r²SCAN gives SrPd2GeSb (space group P4/nmm) a principal EFG component V_zz at the Sr site of 0.57 ×10²¹ V/m², an EFG asymmetry (Sr) of 0.00, a magnitude of C_Q(Sr) of 4.23 MHz, a position of the highest-frequency peak in the strontium NQR spectrum of 0.705 MHz, a principal EFG component V_zz at the Ge site of -7.46 ×10²¹ V/m² and an EFG asymmetry (Ge) of 0.00. r²SCAN gives Ti2Pt9Cu (space group P4/mmm) a principal EFG component V_zz at the Ti site of -0.08 ×10²¹ V/m², an EFG asymmetry (Ti) of 0.00, a magnitude of C_Q(Ti) of 0.493 MHz, a position of the highest-frequency peak in the titanium NQR spectrum of 0.106 MHz, a principal EFG component V_zz at the Cu site of 1.18 ×10²¹ V/m² and an EFG asymmetry (Cu) of 0.00. r²SCAN gives Ba2Ag5Al3 (space group Ibam) a principal EFG component V_zz at the Ba site of 2.79 ×10²¹ V/m², an EFG asymmetry (Ba) of 0.10, a magnitude of C_Q(Ba) of 15.9 MHz and a position of the highest-frequency peak in the barium NQR spectrum of 7.98 MHz. r2SCAN+rVV10 gives BiNiTe (space group P3m1) a principal EFG component V_zz at the Bi site of 29.5 ×10²¹ V/m², an EFG asymmetry (Bi) of 0.00, a magnitude of C_Q(Bi) of 301 MHz, a position of the highest-frequency peak in the bismuth NQR spectrum of 50.1 MHz, a principal EFG component V_zz at the Ni site of 0.69 ×10²¹ V/m² and an EFG asymmetry (Ni) of 0.00. r²SCAN gives TlCuPuS3 (space group Cmcm) a principal EFG component V_zz at the Tl site of 3.37 ×10²¹ V/m², an EFG asymmetry (Tl) of 0.83, a principal EFG component V_zz at the Cu site of -0.89 ×10²¹ V/m², an EFG asymmetry (Cu) of 0.67, a magnitude of C_Q(Cu) of 4.72 MHz and a position of the highest-frequency peak in the copper NQR spectrum of 2.53 MHz. r2SCAN+rVV10 predicts that CuHPO3·2H2O (space group P21/c) has a principal EFG component V_zz at the Cu site of -17.8 ×10²¹ V/m², an EFG asymmetry (Cu) of 0.48, a magnitude of C_Q(Cu) of 94.7 MHz, a position of the highest-frequency peak in the copper NQR spectrum of 49.1 MHz, a principal EFG component V_zz at the P site of -2.16 ×10²¹ V/m² and an EFG asymmetry (P) of 0.33. r²SCAN gives CF-type CaAl2O4 a principal EFG component V_zz at the Ca site of -2.52 ×10²¹ V/m², an EFG asymmetry (Ca) of 0.90, a magnitude of C_Q(Ca) of 2.48 MHz and a position of the highest-frequency peak in the calcium NQR spectrum of 0.486 MHz. r²SCAN predicts that HfCuSi (space group P4/nmm) has a principal EFG component V_zz at the Cu site of -0.63 ×10²¹ V/m², an EFG asymmetry (Cu) of 0.00, a magnitude of C_Q(Cu) of 3.36 MHz, a position of the highest-frequency peak in the copper NQR spectrum of 1.68 MHz, a principal EFG component V_zz at the Si site of 1.14 ×10²¹ V/m² and an EFG asymmetry (Si) of 0.00. r2SCAN+U gives YbU(PO4)2 (space group C2) a principal EFG component V_zz at the P site of 1.96 ×10²¹ V/m² and an EFG asymmetry (P) of 0.66. r²SCAN predicts that SrCuZn11 (space group C2/m) has a principal EFG component V_zz at the Sr site of 2.03 ×10²¹ V/m², an EFG asymmetry (Sr) of 0.49, a magnitude of C_Q(Sr) of 15.0 MHz, a position of the highest-frequency peak in the strontium NQR spectrum of 2.45 MHz, a principal EFG component V_zz at the Cu site of -0.48 ×10²¹ V/m² and an EFG asymmetry (Cu) of 0.48. r2SCAN+U gives NaCuScCl6 (space group C2) a principal EFG component V_zz at the Na site of -0.23 ×10²¹ V/m², an EFG asymmetry (Na) of 0.99, a magnitude of C_Q(Na) of 0.579 MHz, a position of the highest-frequency peak in the sodium NQR spectrum of 0.333 MHz, a principal EFG component V_zz at the Cu site of -17.9 ×10²¹ V/m² and an EFG asymmetry (Cu) of 0.00. r²SCAN gives SrRh4As2 (space group P42/mnm) a principal EFG component V_zz at the Sr site of -4.75 ×10²¹ V/m², an EFG asymmetry (Sr) of 0.41, a magnitude of C_Q(Sr) of 35.0 MHz, a position of the highest-frequency peak in the strontium NQR spectrum of 5.75 MHz, a principal EFG component V_zz at the Rh site of -4.85 ×10²¹ V/m² and an EFG asymmetry (Rh) of 0.56. r2SCAN+rVV10 gives K3AlBr6 (space group Cmc21) a principal EFG component V_zz at the Al site of -0.59 ×10²¹ V/m², an EFG asymmetry (Al) of 0.67, a magnitude of C_Q(Al) of 2.09 MHz and a position of the highest-frequency peak in the aluminum NQR spectrum of 0.584 MHz. r2SCAN+rVV10 gives TiC5H5Cl3 (space group P21/m) a principal EFG component V_zz at the Ti site of -0.22 ×10²¹ V/m², an EFG asymmetry (Ti) of 0.56, a magnitude of C_Q(Ti) of 1.33 MHz and a position of the highest-frequency peak in the titanium NQR spectrum of 0.276 MHz. r2SCAN+U gives AgMgCrCl6 (space group P-31c) a principal EFG component V_zz at the Cr site of 0.015 ×10²¹ V/m², an EFG asymmetry (Cr) of 0.00, a magnitude of C_Q(Cr) of 0.053 MHz, a position of the highest-frequency peak in the chromium NQR spectrum of 0.027 MHz, a principal EFG component V_zz at the Cl site of 11.0 ×10²¹ V/m² and an EFG asymmetry (Cl) of 1. r2SCAN+U predicts that CuAl6(PO4)4(OH)8·4H2O (space group P-1) has a principal EFG component V_zz at the Cu site of -15.1 ×10²¹ V/m², an EFG asymmetry (Cu) of 0.36, a magnitude of C_Q(Cu) of 80.4 MHz and a position of the highest-frequency peak in the copper NQR spectrum of 41.0 MHz. r2SCAN+rVV10 gives CaMgHgCl6 (space group P-31c) a principal EFG component V_zz at the Ca site of 0.034 ×10²¹ V/m², an EFG asymmetry (Ca) of 0.00, a magnitude of C_Q(Ca) of 0.033 MHz, a position of the highest-frequency peak in the calcium NQR spectrum of 0.007 MHz, a principal EFG component V_zz at the Mg site of -0.036 ×10²¹ V/m² and an EFG asymmetry (Mg) of 0.00. r²SCAN gives V4AlC3 MAX phase (space group P63/mmc) a principal EFG component V_zz at the Al site of -3.52 ×10²¹ V/m², an EFG asymmetry (Al) of 0.00, a magnitude of C_Q(Al) of 12.5 MHz and a position of the highest-frequency peak in the aluminum NQR spectrum of 3.74 MHz. r²SCAN predicts that Nb6RhPt5 (space group Immm) has a principal EFG component V_zz at the Rh site of -2.80 ×10²¹ V/m² and an EFG asymmetry (Rh) of 0.05. r²SCAN gives orthorhombic BiVO4 a principal EFG component V_zz at the Bi site of 11.4 ×10²¹ V/m², an EFG asymmetry (Bi) of 0.82, a magnitude of C_Q(Bi) of 117 MHz, a position of the highest-frequency peak in the bismuth NQR spectrum of 18.3 MHz, a principal EFG component V_zz at the V site of -3.65 ×10²¹ V/m² and an EFG asymmetry (V) of 0.57. In experiments on BiVO4 (C2/c), the field gradient asymmetry is 0.38 (for V, by solid-state ⁵¹V NMR, on a polycrystal). r²SCAN predicts that Np2MnIr3 (space group R-3m) has a principal EFG component V_zz at the Mn site of -5.51 ×10²¹ V/m², an EFG asymmetry (Mn) of 0.00, a magnitude of C_Q(Mn) of 44.0 MHz and a position of the highest-frequency peak in the manganese NQR spectrum of 13.2 MHz. r²SCAN gives Mg3Pd2Ga7 (space group C2/c) a principal EFG component V_zz at the Pd site of -2.28 ×10²¹ V/m², an EFG asymmetry (Pd) of 0.15, a magnitude of C_Q(Pd) of 36.4 MHz and a position of the highest-frequency peak in the palladium NQR spectrum of 10.9 MHz. r²SCAN gives Na2LiAlH6 (space group R-3) a principal EFG component V_zz at the H site of 0.70 ×10²¹ V/m², an EFG asymmetry (H) of 0.09, a magnitude of C_Q(H) of 0.048 MHz and a position of the highest-frequency peak in the hydrogen NQR spectrum of 0.037 MHz. r²SCAN predicts that AuCu3-type YIn3 (space group Pm-3m) has a principal EFG component V_zz at the Y site of 0.00 ×10²¹ V/m², a principal EFG component V_zz at the In site of 11.9 ×10²¹ V/m², an EFG asymmetry (In) of 0.00, a magnitude of C_Q(In) of 222 MHz and a position of the highest-frequency peak in the indium NQR spectrum of 37.1 MHz.